First-principles data

When RbTlSn2Cl6 (R3) (on the lattice of RbTlPb2Cl6) is calculated with DD-RSH-CAM+SOC, the computed min. direct gap is 3.431 eV.
When SbN$_{9}$ (R$\bar{3}$, No. 148) (at a pressure of 4 GPa) is calculated with GW (G0W0@PBEsol), the computed min. direct gap is 3.831 eV.
When SnTeSe$_{4}$ (C2/m, No. 12) is calculated with HSE06+D3(BJ), the computed min. direct gap is 0.853 eV and the m$_{h}$* (harmonic average over directions) is 0.336 m_e.
When Xe (Im$\bar{3}$m, No. 229) (at a pressure of 1 GPa) is calculated with QSGW, the computed min. direct gap is 9.938 eV and the median of the energy distribution of optical transitions is 13.54 eV. Experimentally, Xe (Fm-3m) at ambient pressure has an optical gap of 8.37 eV (n=1 exciton in vacuum-ultraviolet absorption).